Experimental results

According to lab measurements, Ba3Nb2ZnO9 (P-3m1, 15 atoms per cell) has a volume of the unit cell of 205.5 Å³. According to lab measurements, PdF2 (P42/mnm, Z = 2, diffraction) has a volume of the unit cell of 83.24 Å³. According to lab measurements, CsNiCl3 (P63/mmc, 10 atoms per cell, smaller two-molecule cell, electron diffraction) has a volume of the unit cell of 264.7 Å³. According to lab measurements, H10C6SN2O (Pna21, 80 atoms per cell, 293 K, diffraction) has a volume of the unit cell of 767.5 Å³. According to lab measurements, Er2O2S (La2O3 type, P-3m1, 5 atoms per cell) has a volume of the unit cell of 80.22 Å³. In the laboratory, RbCaCO3F (P-62m, Z = 3) shows a volume of the unit cell of 325.8 Å³. According to lab measurements, ErSF (α (PbFCl type), P4/nmm, 6 atoms per cell, X-ray powder diffraction) has a volume of the unit cell of 94.84 Å³. In the laboratory, Ag5Pb2O6 (P-31m, Z = 1) shows a volume of the unit cell of 195.4 Å³. According to lab measurements, Ag3CuS2 (jalpaite, I41/amd, 48 atoms per cell) has a volume of the unit cell of 884.3 Å³. According to lab measurements, C8H2F5N2 (P-1, 34 atoms per cell, 100 K, diffraction) has a volume of the unit cell of 367.8 Å³. In the laboratory, GeBi6Te10 (R-3m, hexagonal axes, Z = 3, 300 K, powder XRD) shows a volume of the unit cell of 1675 Å³. According to lab measurements, LaSn3 (Pm-3m, Z = 1, diffraction) has a volume of the unit cell of 108.7 Å³.